{"compound": "BaAg2F6", "space_group": "C2/c", "method": "r2SCAN shifted to the HSE06 gap", "long-wavelength index of refraction": 1.64, "electronic contribution to the dielectric constant": 2.69, "index of refraction at 589 nm": 1.71, "long-wavelength refractive-index anisotropy": 0.176, "birefringence at a wavelength of 589 nm": 0.242, "Abbe coefficient": 7.4}
{"compound": "Ta2MnVPt4 intermetallic", "space_group": "No. 65", "method": "r²SCAN", "density ρ [g/cm³]": 17.06, "average nearest-neighbor distance ⟨d_NN⟩ [Å]": 2.754, "lattice constant a [Å]": 5.525, "lattice parameter b [Å]": 7.968, "unit cell dimension c [Å]": 5.521, "mean Mn–neighbor distance (12 nearest neighbors) [Å]": 2.782}
{"compound": "Li2GdScF8", "space_group": "I-4", "method": "r²SCAN", "E_form [eV atom⁻¹]": -3.94}
{"compound": "Y3BiO7 (yttrium bismuth oxide)", "space_group": "No. 2", "system": "missing O atom (V_O), site 2i at 0.45 0.36 0.66", "method": "HSE", "remark": "further charges may be stable", "trap level E_t − E_v (+2/0) [eV]": 1.78, "trap depth E_c − E_t (+2/0) [eV]": 1.27}
{"compound": "MgV2O6 (magnesium metavanadate)", "space_group": "No. 12", "system": "+1.6% biaxial strain in the (001) plane", "method": "r²SCAN", "remark": "doubtful: this method may have relaxed the cell to another structure than the given one; without LO-TO splitting", "highest-frequency Γ mode without LO–TO splitting [cm-1]": 1013, "expt.": "unstrained MgV2O6 (C2/m): highest zone-centre phonon = 925 cm⁻¹ (powder, Raman)"}
{"compound": "LiNbSiO5", "space_group": "No. 15", "method": "HSE", "theoretical energy band gap [eV]": 4.56}
{"compound": "SrFeGe (strontium iron germanide)", "space_group": "No. 129", "method": "r2SCAN+rVV10", "magnetic moment per atom [μ_B/atom]": 0.00}
{"compound": "Ca5SiO4(AsO4)2", "space_group": "No. 19", "method": "r²SCAN", "number of electrons in occupied 3p states per Si atom": 0.9, "centre of gravity of the occupied Si 3p states with respect to the top of the valence band [eV]": -3.07, "number of electrons in occupied 4s states per As atom": 0.5, "centre of gravity of the occupied As 4s states with respect to the top of the valence band [eV]": -8.11, "number of electrons in occupied 4p states per As atom": 1.2, "centre of gravity of the occupied As 4p states with respect to the top of the valence band [eV]": -4.71}
{"compound": "Ti6BiSb (titanium bismuth antimonide)", "space_group": "No. 38", "method": "r²SCAN", "Fermi-level density of states g(E_F) in the presence of SOC [per eV per atom]": 0.66}
{"compound": "Sr3Ni4Sn4 intermetallic", "space_group": "No. 217", "method": "r²SCAN", "shear elastic modulus [GPa]": 35.9, "E [GPa]": 92.0, "Poisson's ratio": 0.28, "density ρ [g/cm³]": 6.55, "inverse volume compressibility [GPa]": 70.5, "elastic anisotropy index Aᵁ": 0.13}
{"compound": "Mg2CuZn intermetallic", "space_group": "No. 123", "method": "r²SCAN", "colour parameter L*": 95, "CIE a*": 0.00, "CIELAB b*": 2, "C* (CIELAB color)": 2}
{"compound": "ordered Mg0.5Zn0.5S", "space_group": "No. 115", "method": "GGA-PBEsol", "theoretical E_g^dir [eV]": 2.550}
{"compound": "B2NP", "space_group": "No. 115", "system": "at 2 GPa", "method": "DFT-LDA", "lowest zone-center optical phonon frequency (negative if imaginary) [cm-1]": 407.2}
{"compound": "Rh4PdIn5 intermetallic", "space_group": "No. 123", "method": "r²SCAN", "d_NN(Rh–In) [Å]": 2.77, "d_NN(Pd–In) [Å]": 2.83}
{"compound": "K2TlInO4 (potassium thallium indium oxide)", "space_group": "No. 10", "system": "neutral missing Tl atom (V_Tl), 32-atom cell", "method": "HSE", "theoretical largest eigenvalue gap in the neighborhood of the Fermi level [eV]": 1.732, "theoretical energy gap between occupied and unoccupied states [eV]": 0.180, "total spin magnetic moment of the cell [μ_B]": 3, "maximum spin magnetic moment on a single atom [μ_B]": 0.798}
{"compound": "Cs2SnIBrCl2", "space_group": "No. 107", "method": "r2SCAN+rVV10 shifted to the HSE06 gap", "theoretical excess of the optical onset over the energy gap [eV]": 0.00, "lowest photon energy with direct absorption coefficient α_dir ≥ 10 μm⁻¹ [eV]": 3.09, "absorption coefficient at 589 nm from direct transitions [per μm]": 5.6, "ideal PCE at 0.5 μm absorber thickness (direct transitions only) [%]": 22.1}
{"compound": "Pd15AgSn4 intermetallic", "space_group": "No. 123", "method": "r²SCAN", "E_form [eV atom⁻¹]": -0.40}
{"compound": "Heusler TbAu2In", "system": "neutral missing Au atom (V_Au), Au-rich", "method": "r²SCAN", "formation energy [eV]": 0.87}
{"compound": "CaInBr3 (calcium indium bromide)", "space_group": "No. 63", "method": "r²SCAN", "E_form [eV atom⁻¹]": -1.70}
{"compound": "La5Ni2 intermetallic", "space_group": "No. 15", "method": "r²SCAN", "d_NN(La–Ni) [Å]": 2.78}
{"compound": "La5Te5S2", "space_group": "No. 12", "method": "r2SCAN+rVV10", "theoretical energy band gap [eV]": 0.00}
{"compound": "CaLa5Zn4 intermetallic", "space_group": "No. 123", "method": "r²SCAN", "elastic constant C11 [GPa]": 59.1, "elastic constant C12 [GPa]": 27.5, "elastic constant C13 [GPa]": 27.8, "elastic constant C33 [GPa]": 42.3, "elastic constant C44 [GPa]": 27.3, "elastic constant C66 [GPa]": 28.1}
{"compound": "CsCl-type RuSi", "space_group": "Pm-3m", "method": "r2SCAN with spin–orbit coupling", "remark": "The undoped crystal's own electrons and holes change the coefficient by 10 μV/K or more up to 10²⁰ per cm³ at 300 K, up to 10²¹ at 600 K and up to 10²¹ at 900 K, and the second set's often at heavier doping and lower temperature too. Those values, of which some even have their sign reversed, hang on the overlap, and on giving electrons and holes the same relaxation time. HSE06 gives these bands no gap", "intrinsic Seebeck coefficient at 300 K [μV K⁻¹]": -10, "intrinsic Seebeck coefficient at 600 K [μV K⁻¹]": -11, "intrinsic Seebeck coefficient at 900 K [μV K⁻¹]": -9}
{"compound": "glassy silicon strontium aluminum oxide (Si0.62Sr0.32Al0.06O1.65)", "method": "r²SCAN", "remark": "a learned potential made the glass", "ε_s": 7.38}
{"compound": "hexagonal lanthanum sesquioxide", "space_group": "No. 164", "system": "Ge–Hf complex (Ge_La–Hf_La)", "method": "HSE", "remark": "the host may rearrange around Ge_La–Hf_La(-2)", "defect magnetic moment μ in the q = -2 state [μ_B]": 0}
{"compound": "Nb4W2CoNi", "space_group": "R-3m", "method": "GGA-PBEsol", "density of electronic states g(E) within roughly 0.2 eV on either side of the Fermi level [states/eV per atom]": 0.882, "spin polarisation near the Fermi level [%]": 17.43, "maximum spin magnetic moment on a single atom [μ_B]": 0.952}
{"compound": "CaAg2GeSi", "space_group": "I4mm", "system": "(100) surface, 6.4 Å film", "method": "HSE03", "remark": "doubtful: it includes the strain energy of another functional's geometry", "surface formation energy [J/m2]": 1.00}
{"compound": "K2NaNbO4 (potassium sodium niobium oxide)", "space_group": "No. 82", "system": "(100) slab, 8.6 Å film", "method": "GGA-PBEsol", "average nearest-neighbor distance ⟨d_NN⟩ [Å]": 2.077, "film thickness t from the outermost nuclear positions [Å]": 9.321, "smallest interatomic separation [Å]": 1.833}
{"compound": "ordered Sr0.5Ba0.5TiN2", "space_group": "No. 99", "method": "SevenNet-l3i5 (machine-learned potential)", "lowest zone-center optical phonon frequency (negative if imaginary) [cm-1]": 80.30}
{"compound": "Cd2MnNbO6", "space_group": "C2/m", "method": "HSE", "theoretical smallest direct band-gap energy E_g,dir [eV]": 2.92}
{"compound": "Sc6Co5Pd intermetallic", "space_group": "No. 65", "method": "r²SCAN", "Fermi-level density of states [per eV per atom]": 0.36}
{"compound": "MgNa2SnTe4 (magnesium sodium tin telluride)", "space_group": "No. 82", "method": "GGA-PBEsol", "remark": "without LO-TO splitting", "highest-frequency Γ mode without LO–TO splitting [cm-1]": 269}